Reported measurements

TlLuSe2 (α-NaFeO2 type, R-3m, hexagonal axes, Z = 3) | experimental | unit-cell volume 339.7 Å³
K2Ca(CO3)2 (bütschliite, R-3m, hexagonal axes, 33 atoms per cell) | experimental | unit-cell volume 454.2 Å³
BaTeMo2O9 (P21, Z = 2, 293 K, diffraction) | experimental | unit-cell volume 364.5 Å³
C11H11N2 (P-1, 48 atoms per cell, 100 K, diffraction) | experimental | unit-cell volume 436.6 Å³
SnPHO4 (P21/c, Z = 4, diffraction) | experimental | unit-cell volume 360.7 Å³
V3Si (Pm-3n, Z = 2) | experimental | unit-cell volume 104.6 Å³
MgTe2O5 (Pbcn, 32 atoms per cell, 295 K, diffraction) | experimental | unit-cell volume 462 Å³
V3Pb (A15, Pm-3n, 8 atoms per cell) | experimental | unit-cell volume 120.3 Å³